First-principles data

La<sub>10</sub>Ga<sub>3</sub>As<sub>3</sub> [P-62m] was studied in r2SCAN meta-GGA, where its mean Bader basin volume (La) equals 27.6 Å³, its mean Bader basin volume (Ga) equals 34.5 Å³ and its mean Bader basin volume (As) equals 33.2 Å³.
Within r2SCAN+rVV10 shifted to the HSE06 gap, rhombohedral Na₃PrCl₆ [R3] is found to have a refractive index at 589 nm (across c) of 1.68 and a refractive index at 589 nm (along c) of 1.67.
Within EAM (force field), TiAl3-type TaNi<sub>3</sub> (-1.2% biaxial strain in the (001) plane) is found to have a volume of 11.7 Å³ per atom. Experimentally, unstrained TaNi3 (I4/mmm) has a volume of 12.26 Å³/atom (diffraction).
I on Te's site in Sr2TeF2 [I4/mmm] (in the growth that favours it most) was studied in r2SCAN with HSE06 band edges (remark: further charges may be stable), where its formation energy with Fermi level in mid gap equals -0.58 eV.